Simulation summary

1000-nm-thick Cd-containing Ga17In19N36 with a background doping of 2 × 10¹⁷ cm⁻³ by HSE06 multiphonon and radiative capture in SRH statistics → log₁₀ of the Shockley-Read-Hall (SRH) carrier lifetime -5.85 s
LiCu2TaO4 in C2/c by PBEsol → cell volume per atom 11.6 Å³ per atom
ordered Cd0.5Zn0.5S in I-42d, #122 by r²SCAN+rVV10 → energy released on O2 uptake 3.97 eV per molecule, first-step gravimetric O2 capacity 26.5 %
K2Cu3SiF12 in Pn-3m, #224 by r²SCAN+rVV10 → mass per unit volume 3.73 g cm⁻³, cohesion energy 4.24 eV per atom
KCu4Se3 in P4/mmm, #123 by r²SCAN+rVV10, from the optical spectrum → free-carrier plasma frequency ωp 2.31 eV
Ni4SbPAs2 in Pmm2, #25, m/n superlattice, m = 1, n = 1 by PET-OMat-S (machine-learned potential) → formation energy per atom -0.28 eV per atom
TiVGe2 in P4/mmm, #123 by PBEsol → lowest ω_opt(Γ) (< 0 if imaginary) 74.17 1/cm
NiO in Fm-3m by r²SCAN+U+rVV10 → net spin moment 0.00 Bohr magnetons per atom
SrAu5 in P6/mmm, #191 by r2SCAN → formation energy per atom -0.48 eV per atom
half-Heusler TaFeSb, temperature: 300 by Boltzmann equation in PET-MAD, on a structure that the potential relaxed and DFT didn't → off-diagonal share of the lattice thermal conductivity at 300 K in an MLIP-based BTE calculation 0.0 %, four-phonon scattering rate normalized to the total rate for heat-carrying phonons at 300 K (BTE with MLP force constants) 3 %, MLIP-BTE mean free path Λ50 at 50% thermal conductivity accumulation at 300 K 66.6 nm
Li5SrBeN3 in C2/m by r2SCAN → net spin moment 0.00 Bohr magnetons per atom
KCl by r²SCAN+rVV10 → formation energy per atom -2.29 eV per atom; vs measured: formation enthalpy -104.4 kcal/mol (from solid metal and gaseous halogen)
Ta2N in P-31m by r2SCAN → shear modulus 163 GPa, modulus of elasticity 414 GPa; vs measured: Ta2N (P63/mmc): Young's modulus 350 GPa (as-sputtered, less dense than annealed film, on sapphire, nanoindentation)
Li2ScRhSi2 in P-1, #2 by r2SCAN → cell volume per atom 14.8 Å³ per atom
ordered Ta0.5Nb0.5C in P-6m2, #187 by r2SCAN → B0 292 GPa
Ag3BiI6 in C2/m by r²SCAN+rVV10 → formation energy per atom -0.36 eV per atom
Pb3GeTe4 in R3m, #160 by r²SCAN+rVV10 → average electron effective mass 0.33 m_e
AgCo(SO4)2 in P-1 by r²SCAN+U → mass per unit volume 4.03 g cm⁻³, energy relative to competing phases -3 meV per atom
GdGa2 in I41/amd by r2SCAN → B0 82 GPa
rock-salt HfC in Fm-3m by optB88-vdW → density of states N(E) averaged over approximately EF ± 0.4 eV 0.141 states/eV per atom
Ta2Ag in P-3m1, #164 by r2SCAN → (ρλ)_ab 14.52 10⁻¹⁶ Ω m², ρλ product along [001] 4.733 10⁻¹⁶ Ω m²
ScTi4S5 in C2, #5 by r2SCAN → mass per unit volume 4.26 g cm⁻³, energy relative to competing phases 65 meV per atom, cohesion energy 5.44 eV per atom, N(EF) 0.51 per eV per atom
CsFe2O4 in P-62c, #190 by r2SCAN → mass per unit volume 4.03 g cm⁻³, energy relative to competing phases 42 meV per atom, cohesion energy 4.67 eV per atom
TaTiAl6 in Cmmm by PET-OMAD-S (machine-learned potential) → formation energy per atom -0.37 eV per atom
Th3Si5 in P-62m, #189 by r²SCAN+rVV10 → mass per unit volume 8.01 g cm⁻³, cohesion energy 6.05 eV per atom, N(EF) 0.564 per eV per atom; vs measured: Th3Si5 (hexagonal, P6/mmm): density 7.91 g/cm³ (theoretical (X-ray) density)
NiAs-type TiSb by PBE → B0 91 GPa
zuktamrurite (FeP2) by PBEsol → B0 201 GPa
ordered In0.5Ga0.5N in Pmc21, #26, uniaxial strain ε = -1.5% along [001] by HSE06@PBE → calculated Eg 1.48 eV; vs measured: In0.5Ga0.5N (alloy, wurtzite, P63mc): band gap 1.75 eV (film, 295 K, optical absorption)
fluorite-type SrCl2 in Fm-3m, +3% biaxial strain in the (001) plane by LDA → calculated minimum direct band gap 5.167 eV; vs measured: unstrained SrCl2 (Fm-3m): band gap 7.5 eV (Cl K and L2)
KNbB2O6 in Cc, #9 by r²SCAN+rVV10 → static εr 12.2
SrAs in P-62m, #189 by PET-OMAD-S (machine-learned potential) (remark: without LO-TO splitting) → ω_max(Γ) 224 1/cm
SnF2 in P-421m, #113 by r2SCAN → calculated Eg 3.64 eV